Simulation summary

PbPd2Lu2Li2Si [R3m] | PET-OMat-S (machine-learned potential) (remark: without LO-TO splitting) | top zone-centre optical mode 380 1/cm
chalcopyrite CuBSe2 [I-42d], electrons | PBEsol on HSE06 bands + spin-orbit coupling | highest phonon energy ħω_max 76 meV
PtNiSb4 [P2/m], (001) surface, top layer Sb, then Ni | DFT (r2SCAN) | workfunction 4.6 eV
C15 Laves phase V2Ta | PBE+D3 | bulk modulus K 212 GPa [experiment: bulk modulus = 194 GPa (resonant ultrasound spectroscopy)]
Au2Ca2O3 [P4/mmm] | DFT (r2SCAN) | atomic volume 15 Å^3/atom
β-GaSe, hole transport | PBEsol on HSE06 bands + spin-orbit coupling | m*_cond ∥ a at T = 300 K 1.5 m0 | m*_cond (∥ c, 300 K) 0.17 m0
Ga4Ca2Sr [Immm], +3.6% equibiaxial strain in (001) | hybrid DFT (HSE06) | lowest optical phonon frequency at Γ (imaginary shown as negative) 60.20 1/cm
anti-NiAs-type NbN, uniaxial ε_[0001] = +1.6%, ε⊥ = 0 | r2SCAN+rVV10 | density of electronic states g(E) within roughly 0.2 eV on either side of the Fermi level 0.182 states/eV per atom | average electron speed at the Fermi level 4.189 10⁵ m/s | E_strained − E_unstrained 5.413 meV per atom | uniaxial stress (tension positive) 10.61 GPa
Ga2InTeSe2 [P3m1], +3.6% biaxial strain in (0001), no Poisson relaxation | r2SCAN+D3(BJ) | lowest optical phonon frequency at Γ (imaginary shown as negative) 12.57 1/cm
Ce3CCl5 [C2/c] | r2SCAN+U | zz component of the C electric-field-gradient tensor in its principal axis system 0.54 ×10²¹ V/m² | ηQ(C) 0.16
monolayer MoSe2 on Pt(110) | r2SCAN+rVV10 with HSE06 band edges (remark: this method failed a lab check: a barrier's change between two contacts, against spectra) | electron barrier height 0.933 eV | hole barrier height 0.872 eV
LaAg3SnO5 [P21] | r2SCAN+rVV10 | crystal density 6.98 g cm⁻³ | energy relative to competing phases 100 meV per atom | cohesion energy 4.70 eV per atom